According to r2SCAN+rVV10, tetragonal Mg4Hg11CrSe16 (space group I-42m) has a V/N of 27.8 Å^3/atom. According to MACE-MPA-0+D3(BJ) (machine-learned potential), tetragonal Ba2YAgO4 (space group P4/mmm) has a V/N of 20.4 Å^3/atom. According to DFT (r2SCAN), rhombohedral Ca2AuO2Cl (space group R-3m) (under biaxial strain of -2% in the (0001) plane) has a V/N of 18.4 Å^3/atom. According to DFT (r2SCAN), orthorhombic Sr7ZrN6 (space group Pbcn) has a V/N of 20.3 Å^3/atom. According to DFT-PBEsol, trigonal ZrHfNbN3 (space group P3m1) has a V/N of 11.2 Å^3/atom. According to PET-OMat-S (machine-learned potential), tetragonal TaNi3 (under biaxial strain of -3.6% in the (001) plane) has a V/N of 11.9 Å^3/atom. Experiment gives unstrained TaNi3 (I4/mmm) a volume of 12.26 Å³/atom (diffraction). At the DFT (r2SCAN) level, orthorhombic AcPdO3 (space group Pnma) shows a V/N of 13.6 Å^3/atom. At the DFT (r2SCAN) level, trigonal RbPdTeO6 (space group P312) shows a V/N of 16.6 Å^3/atom. At the rVV10 level, monoclinic TaNbSnTe6 (space group Cm) shows a V/N of 30.1 Å^3/atom. At the hybrid DFT (HSE06) level, Eu2MgH6 (space group P-3m1) shows a V/N of 11.6 Å^3/atom. According to DFT-PBEsol, cubic MgSn3C (space group Pm-3m) has a V/N of 21.4 Å^3/atom. According to DFT (LDA), PtPb2 (space group Fm-3m) has a V/N of 24.8 Å^3/atom. According to DFT (LDA), rhombohedral Na2PbHgCl6 (space group R3) (under uniaxial strain of -0.75% in the [1-100] direction) has a V/N of 24.5 Å^3/atom. According to DFT (r2SCAN), orthorhombic CsH2F3 (space group P212121) has a V/N of 15.8 Å^3/atom. At the r2SCAN+rVV10 level, triclinic Pb2Mn5O12 (space group P-1) shows a V/N of 12.9 Å^3/atom. At the DFT (r2SCAN) level, orthorhombic PaRuB4 (space group Cmmm) shows a V/N of 10.3 Å^3/atom. At the DFT-PBEsol level, orthorhombic RbAgH2I4 (space group I222) shows a V/N of 33.0 Å^3/atom. At the AM05 level, tetragonal NiCu4 (space group I4/m) (under biaxial strain of -2.4% in the (001) plane) shows a V/N of 10.9 Å^3/atom. At the GFN1-xTB (tight binding) level, orthorhombic SnGe5Si2 (space group Cmm2) (under biaxial strain of +3% in the (001) plane) shows a V/N of 25.2 Å^3/atom. According to DFT (r2SCAN), NbAlB (space group Cmcm) has a V/N of 12.6 Å^3/atom. At the MACE-MPA-0 (machine-learned potential) level, hexagonal YLu (space group P-6m2) (SL with (m, n) = (3, 3)) shows a V/N of 30.7 Å^3/atom. At the DFT (r2SCAN) level, monoclinic RbRh5S8 (space group C2/m) shows a V/N of 18.9 Å^3/atom. According to PET-OMat-S (machine-learned potential), Ag2CdSnSe4 (space group Fmm2) has a V/N of 28.9 Å^3/atom. According to r2SCAN+U, orthorhombic Fe3O2F4 (space group Cmmm) has a V/N of 11.2 Å^3/atom. At the r2SCAN+rVV10 level, trigonal CaAt2 (space group P-3m1) shows a V/N of 43.0 Å^3/atom. At the HSE03 level, monoclinic Zr2MoSi2 (space group C2/m) shows a V/N of 17.4 Å^3/atom. At the DFT (LDA) level, rocksalt MgSe (under uniaxial strain of -1.5% in the [111] direction) shows a V/N of 19.4 Å^3/atom. At the DFT (r2SCAN) level, orthorhombic Ag2SiSe3 (space group Cmc21) shows a V/N of 24.7 Å^3/atom. According to PET-OMAD-S (machine-learned potential), trigonal NaCu2LaAs2 (space group P-3m1) has a V/N of 20.1 Å^3/atom. At the PET-MAD-S 1.6 (machine-learned potential) level, La2O3 (space group Pnma) shows a V/N of 15.6 Å^3/atom. In the lab, La2O3 (Ia-3) shows a volume of 18.62 Å³/atom (diffraction). According to B3LYP, RbCu2VS4 (space group Ama2) has a V/N of 25.4 Å^3/atom. As measured, it has a volume of 22.71 Å³/atom (293 K, diffraction). At the r2SCAN+U level, monoclinic Np2O2Cl4F (space group C2/m) shows a V/N of 23.5 Å^3/atom.